DFT results

r2SCAN+rVV10 gives InAs(110)/Ca2Ta2O7(110) a work of separation of 0.36 J m-2, a minimum atom–atom distance between film and substrate of 2.19 Å and an interfacial dipole shift of 1.30 eV.

PBEsol gives Li18BeZn5P3 in No. 157 a magnetic moment per atom of 0.00 μB per atom.

HSE06 predicts that BaAcCrO4 in No. 107 has a calculated bandgap of 3.88 eV.

r2SCAN with HSE06 band edges predicts that a promethium-for-barium substitution (Pm_Ba) in barium tungstate-II (site 4e at 0.5 0.56 0.85) (remark: further charges may be stable) has a FWHM at 300 K of the luminescence from hole capture by a centre of charge 0 of 0.70 eV.

r2SCAN+U+rVV10 predicts that CsAgMnBr4 in No. 11 has a separation of the two highest valence bands in the VBM spin channel of 0.25 eV.

r²SCAN gives Li4Ca2ThAs4 in No. 71 an electron effective mass along [010] of 0.18 m_0, an electron effective mass me* along the a direction of 0.24 m_0 and an effective electron mass in the c direction of 43 m_0.

r²SCAN predicts that NbRuIrPt in No. 47 has a L* (CIELAB colour) of 84, a CIE a* of 0.00, a CIELAB yellow-blue coordinate b* of -1 and a CIELAB chroma C* of 1.

r2SCAN+U+rVV10 gives Rb3CoCl5 in No. 140 an effective mass of holes in the a–b plane of 5.6 m_0 and a hole eff. mass (c direction) of 18 m_0.

r²SCAN predicts that NdCoSi3 in I4mm has a bulk modulus of 126 GPa.

r²SCAN gives NaRhO(AsO4) in No. 15 an E_above_hull of 28 meV atom⁻¹, an atomization energy per atom of 4.30 eV per atom and a calculated density of 4.97 g/cm^3.

r2SCAN with HSE06 band edges gives a vacant oxygen site (Va_O) in Ag2Ta4O11 in No. 167 (site 36f at 0.03 0.28 0.53) (remark: further charges may be stable) a ZPL (h⁺ capture at q = 0) of 2.58 eV, a reorganization energy for hole capture by the q = 0 defect of 0.87 eV, a mean energy of the phonons coupled to hole capture by a centre of charge 0 of 46 meV, a classical activation barrier to radiationless hole capture at a centre of charge 0 of 0.84 eV, a peak photon energy emitted if hole capture by the 0 charge state is radiative of 1.71 eV and a FWHM at 300 K of the luminescence from hole capture by a centre of charge 0 of 0.56 eV.

r2SCAN+rVV10 with HSE06 band edges predicts that a cadmium self-interstitial (Cd_i) in MgCdTe2 in No. 160 (remark: further charges may be stable) has an unpaired-electron count n_unp at a net charge of +2 of 0.00, an unpaired-electron count n_unp at a net charge of +1 of 1 and an unpaired-electron count n_unp at a net charge of 0 of 0.00.

HSE06 predicts that ZnTa3B8 in No. 191 has a lowest Γ-point phonon frequency excluding acoustic modes (imaginary reported as negative) of -71.21 cm^-1.

r2SCAN+rVV10 predicts that Te2S3 in No. 154 has a calculated density of 4.23 g/cm^3, an energy above the lowest-energy combination of other phases of 51 meV atom⁻¹ and an atomization energy per atom of 2.80 eV per atom.

r²SCAN gives a (10-11) slab of YbAgGe in No. 189 a surface energy of 1.18 J m-2.

r2SCAN+U predicts that iron oxyfluoride (FeOF) in No. 62 has a bandgap pressure coefficient αP of 6.5 meV/GPa, a calculated V(dE_g/dV) of -0.65 eV, a calculated volume deformation potential of the minimum direct band gap of -0.42 eV, a d ln μ/d ln V of the magnetic moment μ of 0.10 and a bulk modulus under hydrostatic loading of 99.4 GPa.

PET-OMat-S (machine-learned potential) predicts that CsRbCa2Sb2 in No. 99 has an elastic stiffness coefficient c44 of 5.89 GPa, a ν (Hill average) of 0.280, a polycrystalline P-wave velocity of 2.877 km s⁻¹, a polycrystalline transverse sound velocity of 1.592 km s⁻¹ and a Debye temperature from elastic wave velocities of 150.8 K.

r2SCAN+rVV10 predicts that Cs2IrCl5F in No. 107 has an E_above_hull of 13 meV atom⁻¹, an atomization energy per atom of 3.54 eV per atom, a calculated density of 4.32 g/cm^3 and a formation energy with SOC of -1.714 eV per atom.

r2SCAN0 predicts that zinc germanate (Zn2GeO4) in No. 121 has a calculated bandgap of 5.06 eV. In experiments on Zn2GeO4 (R-3), the band gap is 4.4 eV (powder, diffuse reflectance).

r²SCAN predicts that Hf3NiPd3As4 in No. 6 (at 300 K) (remark: metallic, and in good metals electrons carry most of the heat; the lattice part leaves out scattering by electrons, so may be too high) has a lattice thermal conductivity along the a axis of 2.2 W m⁻¹ K⁻¹, a κL along b of 3.3 W m⁻¹ K⁻¹ and a c-axis lattice thermal conductivity of 3.0 W m⁻¹ K⁻¹.

r2SCAN+rVV10 predicts that Cd2SeS in I-42d has a Cd c-axis RMS displacement at 298 K of 0.141 Å, a u_rms of Cd perpendicular to c at 298 K of 0.143 Å, a Se c-axis RMS displacement at 298 K of 0.126 Å, a u_rms of Se perpendicular to c at 298 K of 0.126 Å, a S c-axis RMS displacement at 298 K of 0.121 Å and a u_rms of S perpendicular to c at 298 K of 0.125 Å.

optPBE-vdW predicts that Al3N2As in No. 8 has a density of states N(E) averaged over approximately EF ± 0.4 eV of 0.079 states/eV per atom.

r²SCAN gives Mg5Pd2Pt in Pbam an interband imaginary permittivity ε″ at 3 eV of 6.8 and an interband imaginary permittivity ε″ at 5 eV of 3.9.

TASK predicts that Rb3ReO4 in No. 44 (remark: doubtful) has a hole conductivity effective mass (directional harmonic mean) of 6.132 m_0.